Ir has a first ionization energy of 865 kJ/mol. Lr's first ionization energy is 479 kJ/mol. What is the first ionization energy of Al? It is 578 kJ/mol. What is the first ionization energy of Ge? It is 762 kJ/mol.